| crystal | symmetry | system | method | remark | result | lab value |
|---|---|---|---|---|---|---|
| CaNiAs2 | I4/mmm | - | r2SCAN | - | Ni 3d orbital occupancy per atom 8.9; E_F-referenced center of mass of the occupied Ni 3d partial DOS -2.29 eV; As 4s orbital occupancy per atom 1.8; E_F-referenced center of mass of the occupied As 4s partial DOS -11.10 eV; As 4p orbital occupancy per atom 3.9; E_F-referenced center of mass of the occupied As 4p partial DOS -3.25 eV | - |
| CsRb2CdH5 | I4/mcm | Ba_{Cs} center | HSE06 | - | E(+1/0) - E_VBM 3.49 eV; E_CBM - E(+1/0) 0.30 eV | - |
| cesium tellurate (Cs2TeO4) | Pnma | - | r2SCAN | - | modulus of elasticity in shear 6.9 GPa; E-modulus 18.6 GPa; Poisson coefficient 0.35; density 4.54 g/cm^3; bulk modulus 20.6 GPa; elastic anisotropy index Aᵁ 3.3 | - |
| Ba2BiZnS5 | Cmc21 | - | r²SCAN+rVV10 | - | calculated band gap 0.00 eV | - |
| germanium(II) oxide (GeO) | Pca21 | N_{O} center | r²SCAN+rVV10 with HSE06 band edges | further charges may be stable | E(0/−1) - E_VBM 0.61 eV; E_CBM - E(0/−1) 2.10 eV | - |
| SbH3SO4F6 | P-1 | - | r²SCAN+rVV10 | - | bulk modulus 15 GPa | - |
| PrBi2O4Br | P4/mmm | at 300 K | r2SCAN | - | phonon thermal conductivity in the a direction inside one 100 nm grain 5.9 W/m-K; κ_L ∥ b (within one 100 nm grain) 5.9 W/m-K; κ_L along c in a single 100 nm grain 0.71 W/m-K | - |
| KAs4O6Cl | P6/mmm | - | r²SCAN+rVV10 | - | mean on-site interatomic force constant (IFC) for K 21 N/m; mean on-site interatomic force constant (IFC) for As 383 N/m; mean on-site interatomic force constant (IFC) for O 247 N/m; mean on-site interatomic force constant (IFC) for Cl 16 N/m | - |
| Hf2Zr2NbS10 | P3m1 | neutral V_{S} center (site 8 of 10), 45-atom cell, from the pure elements | MACE-MPA-0 (machine-learned potential) | doubtful: it includes the strain energy of another functional's geometry | energy of formation 2.48 eV | - |
| Zr4PtGa3 | Pmm2 | - | r2SCAN | - | plasma energy ħω_p 3.03 eV; √⟨v_F²⟩ 3.36 ×10⁵ m/s; product of resistivity and mean free path 19.6 ×10⁻¹⁶ Ω m²; lowest plasma frequency ω_p 1.82 eV; highest plasma frequency ω_p in any direction 3.85 eV; best-axis ρλ 12.2 ×10⁻¹⁶ Ω m² | - |
| Zr3RhIrIn3 | P-6 | - | PBEsol + spin-orbit coupling | - | electron-phonon coupling strength 0.30; percentage of the electron-phonon coupling constant λ from the three lowest branches 22 %; superconducting transition temperature 0.00 K; anisotropic T_c 0.00 K; renormalized Sommerfeld coefficient γ_0(1 + λ_ep) 9.7 mJ/(K² mol of formula units); total density of states at E_F (spin up + spin down) 0.40 per eV per atom | - |
| ordered Sn0.25Ge0.75Te(102) slab | Pmmm | SnGe3Te4 termination above SnGe3Te4 | r²SCAN+rVV10 | - | out-of-plane displacement of outer germanium atoms (positive away from the slab centre) -0.24 angstrom; out-of-plane displacement of outer tin atoms (positive away from the slab centre) -0.11 angstrom | - |
| ordered Zr0.5Ti0.5GeSb | P4mm | - | r2SCAN | - | mean imaginary part of the interband dielectric function from 800 to 2500 nm 16 | - |
| C10H14Cl2MnN2O2 | P-1 | - | r²SCAN+rVV10 shifted to the HSE06 gap | - | long-wavelength index of refraction 1.70; high-frequency dielectric constant ε_∞ 2.90; 589 nm refractive index 1.73; static electronic birefringence 0.210; Δn(589 nm) 0.226; Abbe's number 37 | - |
| Rb2SBr6 | Fm-3m | - | r²SCAN + spin-orbit coupling | - | spin-orbit splitting energy Δ_0 of the valence band 0.27 eV; spin splitting ΔE_VB 0.00 meV; linear spin-splitting coefficient for holes 0.00 eV Å; spin-orbit-induced spin splitting in the conduction band 0.00 meV; coefficient α of the linear-in-k spin splitting in the conduction band 0.00 eV Å | - |
| YPdAl | Pbcm | - | r2SCAN | - | imaginary part of the interband dielectric function at 3 eV 8.5; imaginary part of the interband dielectric function at 5 eV 7.4 | - |
| Sc3C2 | P-3m1 | neutral V_{C} center, 35-atom cell | r²SCAN+D3(BJ) | - | N(E) within ~0.4 eV of E_F 0.424 states/eV per atom | - |
| orthorhombic copper germanium selenide | - | - | r2SCAN | - | imaginary part of the interband dielectric function at 0.5 eV 9.8; imaginary part of the interband dielectric function at 0.75 eV 9.9; imaginary part of the interband dielectric function at 1 eV 8.9; imaginary part of the interband dielectric function at 1.25 eV 8.2; imaginary part of the interband dielectric function at 1.5 eV 8.2; imaginary part of the interband dielectric function at 2 eV 5.0 | - |
| BaPbGeO4 | P212121 | at 300 K | r2SCAN | - | median heat-carrier MFP 32 nm; median group velocity of heat-carrying phonons 1.7 km/s; median phonon lifetime (heat-carrying modes) 17 ps | - |
| Zn2GaPN4 | I-4 | C on N's site, in equilibrium with the phases into which the crystal would decompose | r²SCAN with HSE06 band edges | - | formation energy (charge +3, Fermi level at VBM) 2.34 eV; formation energy (charge +2, Fermi level at VBM) 2.57 eV; formation energy (charge +1, Fermi level at VBM) 1.83 eV; formation energy (charge 0, Fermi level at VBM) 2.47 eV; formation energy (charge -1, Fermi level at VBM) 4.00 eV | - |
| La3AgGeS7 | P63 | - | r2SCAN | - | bulk modulus 65 GPa | - |
| ordered Hf0.875Zr0.125O2 | P-42m | - | r2SCAN | - | formation energy -3.76 eV/atom | - |
| Cd4SeS3 | I-42m | temperature: 300, grain: 50 | r2SCAN | - | maximum directional lattice thermal conductivity at 300 K from the Boltzmann transport equation with r2SCAN 8.66 W/m-K; isotopically pure average lattice thermal conductivity at 300 K (r2SCAN, BTE) 8.81 W/m-K; four-phonon contribution to the total scattering rate of heat-carrying phonons at 300 K (BTE, r2SCAN) 32.8 %; Λ_50 at 300 K (phonon BTE, r2SCAN) 224.0 nm; lattice thermal conductivity along the a axis at 300 K from the Boltzmann transport equation with r2SCAN 8.62 W/m-K; κ_lat,b (300 K, BTE, r2SCAN) 8.62 W/m-K | - |
| m-zirconium oxide | - | (Nb_{Zr} + O_{i}) complex | HSE06 | Nb_Zr–O_i(-3) is lower with its parts further apart; the host may rearrange around Nb_Zr–O_i(-3) | net spin moment at charge -3 2 μB | - |
| Ti2BiS | R-3m | - | r2SCAN | - | bare Drude plasma energy 3.53 eV; smallest eigenvalue of the unscreened plasma frequency tensor 2.72 eV; lowest plasmon excitation energy 18.84 eV; −ε_1/ε_2 at 633 nm 0.12; solar absorptance α_s (opaque) 42 %; VLT (10 nm film) 25 % | - |
| hexagonal LaSeF(0001)/rhombohedral YOF(0001) stack | - | - | r²SCAN+rVV10 with HSE06 band edges | - | valence-band offset (film minus the substrate) 2.04 eV; conduction-band offset (film minus the substrate) -2.17 eV | - |
| β-Ga2O3 | C2/m | O 1s core level | HSE06 | - | binding energy with respect to the top of the valence band 527.08 eV | - |
| Tl2HgSnTe4 | I-42m | electrons | HSE06 + spin-orbit coupling | - | highest power factor normalised by the relaxation time at 300 K with a Seebeck coefficient of magnitude no less than 100 microvolts per K 6.3 ×10¹⁰ W/(m K² s); highest power factor normalised by the relaxation time at 600 K with a Seebeck coefficient of magnitude no less than 100 microvolts per K 22 ×10¹⁰ W/(m K² s) | - |
| PtCu4Au3 | I4/mmm | - | r2SCAN | - | shortest Cu–Au bond length 2.65 angstrom; shortest Pt–Cu bond length 2.65 angstrom | - |
| Sr2AmSbO6 | P21/c | - | r2SCAN | - | Sb quadrupolar coupling magnitude 19.3 MHz; highest ν_NQR(Sb) 5.24 MHz | - |
| scheelite lanthanum niobate | - | - | HSE06 | - | calculated band gap 5.78 eV | LaNbO4 (monoclinic fergusonite, C2/c): band gap 4.35 eV (powder, UV-vis diffuse reflectance) |
| SrBiCuSe3 | P21/m | electrons | HSE06 + spin-orbit coupling | - | thermoelectric power (TEP) at 600 K with doping of 1e+18 per cubic centimetre -537 μV/K; thermoelectric power (TEP) at 600 K with doping of 1e+19 per cubic centimetre -339 μV/K; thermoelectric power (TEP) at 600 K with doping of 1e+20 per cubic centimetre -145 μV/K; thermoelectric power (TEP) at 600 K with doping of 1e+21 per cubic centimetre -30 μV/K | - |